Computed values

- NiTeMoO6 in P21212: r2SCANh (remark: not the ground state) magnetization M 0.2 Bohr magnetons per atom
- monoclinic ScMo₅ in C2/m, no. 12, +1.5% biaxial strain parallel to (001), zero out-of-plane strain: SevenNet-0 (machine-learned potential) frequency of the lowest Γ-point optical mode (negative values denote imaginary frequencies) 21.48 cm^-1
- orthorhombic Cs₃AgO₂ in Ibam, no. 72: rev-vdW-DF2 calculated lowest direct bandgap 1.381 eV
- TlErP2Se6 in P21: r2SCAN+rVV10 K/G 1.87, vl 2.95 km s⁻¹, vt 1.65 km s⁻¹, Debye sound velocity vD 1.83 km s⁻¹, Debye characteristic temperature 185 K, κ_min 0.40 W/m·K
- hexagonal Zr₂TeI₂ in P6₃/mmc, no. 194, (0001) face: r2SCAN+rVV10 work function φ 3.4 eV
- tetragonal TbRhSi₃ in I4mm, no. 107, conduction-band electrons: r2SCAN with spin–orbit coupling (remark: The undoped crystal's own electrons and holes change the coefficient by 10 μV/K or more up to 10²¹ per cm³ at 300 K, up to 10²¹ at 600 K and up to 10²¹ at 900 K, and the second set's often at heavier doping and lower temperature too. Those values, of which some even have their sign reversed, hang on the overlap, and on giving electrons and holes the same relaxation time. In the DFT code and without spin-orbit coupling, HSE06 gives these bands no gap) S (600 K, doping 1e+18 cm⁻³) 5 uV/K, S (600 K, doping 1e+19 cm⁻³) 5 uV/K, S (600 K, doping 1e+20 cm⁻³) 5 uV/K, S (600 K, doping 1e+21 cm⁻³) 4 uV/K
- wurtzite CdSe in P63mc: r2SCAN+rVV10 cell volume per atom 28 Å3/atom [measured: volume = 28.05 Å³/atom (diffraction)]
- trigonal CsHgTaCl₆ in P312, no. 149: r2SCAN+rVV10 mn* parallel to the (001) plane 14 m₀, electron effective mass along c 2.6 m₀
- Nb6MnGa in Pm-3: r2SCAN magnetic moment at the Nb site -0.25 μB, magnetic moment at the Mn site 3.17 μB
- orthorhombic BaCaGe in Pnma, no. 62: HSE06 with spin–orbit coupling intrinsic a-axis thermopower at 600 K -66 uV/K, thermoelectric power of the undoped crystal parallel to the b axis at 600 K -390 uV/K, thermoelectric power of the undoped crystal parallel to the b axis at 900 K -280 uV/K, undoped c-axis Seebeck coefficient at 600 K -509 uV/K, undoped c-axis Seebeck coefficient at 900 K -345 uV/K
- orthorhombic Ca₃RhSn in Fmmm, no. 69: r2SCAN (remark: metallic, and in good metals electrons carry most of the heat) K/G 2.20, vl 4.08 km s⁻¹, vt 2.17 km s⁻¹, Debye sound velocity vD 2.43 km s⁻¹, Debye characteristic temperature 242 K, κ_min 0.53 W/m·K
- tetragonal BaCoAgP in P4/nmm, no. 129: r2SCAN Ba 5p PDOS per atom integrated over occupied states 6.0, mean energy of the filled barium 5p states measured from the Fermi level -14.07 eV, Co 3d PDOS per atom integrated over occupied states 8.0, mean energy of the filled cobalt 3d states measured from the Fermi level -2.19 eV, Ag 4d PDOS per atom integrated over occupied states 9.9, mean energy of the filled silver 4d states measured from the Fermi level -4.74 eV
- CaSnSe3 in R-3, at 300 K: r2SCAN+rVV10 cutoff frequency for 50% of the phonon heat transport in 100 nm grains 44 cm^-1, cutoff frequency for 90% of the phonon heat transport in 100 nm grains 145 cm^-1
- rhombohedral Pd₂AuSi₄ in R3̄m, no. 166: r2SCAN formation energy -0.1 eV per atom
- LiSi2N3 in Cmc21, (110) surface: HSE06, as a correction to r2SCAN surface HSE06 ionization potential 6.32 eV, surface EA (HSE06) -0.19 eV
- TcO2F3 in P-1: r2SCAN+rVV10 energy above the hull (EAH) 12 meV atom⁻¹, E_coh per atom 4.42 eV per atom, calculated density 3.72 g/cm3